Calculated properties

When C$_{8}$H$_{4}$N$_{16}$O$_{2}$ (space group P2$_{1}$/c) is calculated with r2SCAN+rVV10, the average C Bader charge is 1.22 e, the average H Bader charge is 0.35 e, the average O Bader charge is -0.35 e and the average N Bader charge is -0.66 e.
We ran WC on Ga$_{4}$N$_{3}$F$_{3}$ (space group Cm) and found that its electron effective mass m* is 0.16 mₑ.
When Pt$_{2}$NiMg$_{3}$ (space group Cmmm) is calculated with DFT-r2SCAN, the calculated E$_{gap}$ is 0.0 eV.
When AuBe5-type ZrNi5 (space group F-43m) is calculated with DFT-r2SCAN, the interband ε$_{2}$ at 3 eV is 14 and the interband ε$_{2}$ at 5 eV is 9.0.
We ran DFT-r2SCAN on CsK$_{2}$C$_{2}$O$_{6}$ (space group C2/m) and found that its formation energy from the elements is -1.7 eV per atom.
When C17H16O (space group P21) is calculated with DFT-r2SCAN, the r²SCAN energy gap without spin-orbit interaction is 3.38 eV.
We ran r2SCAN+rVV10 with HSE06 band edges on Si on Se's site in 2H-WSe2 (space group P63/mmc) and found that its acceptor ionization energy (0/-1) is 0.53 eV, its (0/-1) thermodynamic transition level below the conduction band edge is 0.97 eV, its (-1/-2) thermodynamic transition level above the valence band edge is 1.28 eV and its (-1/-2) thermodynamic transition level below the conduction band edge is 0.22 eV.
We ran dielectric-dependent PBE0 on the Si$_{2}$Tb$_{2}$O$_{7}$/WSe$_{2}$ monolayer heterojunction (remark: a learned potential made the glass; this method failed its lab check; 4f levels left out) and found that its calculated electronic band gap of the insulating layer is 7.243 eV.
We ran DFT-r2SCAN on orthorhombic BaSi2 (space group Pnma) and found that its net spin moment is 0.0 μB/atom.
When Al$_{2}$PtTa$_{4}$Nb (space group Pm) is calculated with PET-OMAD-S (machine-learned potential), the incompressibility is 179 GPa.
When ZrZnGa2 (space group P4/mmm) is calculated with optB88-vdW, the atomic volume is 17 Å^3/atom.
When CoSiTe$_{4}$ (space group P2/m) is calculated with r2SCAN+rVV10, the atomic volume is 25 Å^3/atom.
Measurements on BaPo (Fm-3m) find a density of 6.3 g/cm³ (halite type). When BaPo (space group Fm$\bar{3}$m) is calculated with r2SCAN+rVV10, the energy above the hull (EAH) is 0.0 meV atom⁻¹, the cohesion energy is 4.20 eV per atom, the ρ$_{calc}$ is 6.30 g/cm³ and the formation energy with SOC is -1.765 eV per atom.
When Mg$_{5}$Ca$_{2}$P$_{3}$N$_{2}$ (space group I4/mmm) is calculated with DFT-r2SCAN, the density of states at the Fermi level is 0.34 per eV per atom.
In experiments on unstrained NiSnF6 (R-3), the volume is 13.18 Å³/atom (diffraction). When NiSnF6 (space group R-3) (-2% uniaxial strain along [0001]) is calculated with vdW-DF-C09 (remark: doubtful: it relaxed to a cell whose proportions differ from the given one's by over 8%), the atomic volume is 12 Å^3/atom.
We ran DFT-r2SCAN on Cd$_{2}$MgSe$_{3}$ (space group Cmc2$_{1}$) (-2% biaxial strain in the (001) plane) (remark: without LO-TO splitting) and found that its highest-frequency Γ mode without LO–TO splitting is 291 1/cm.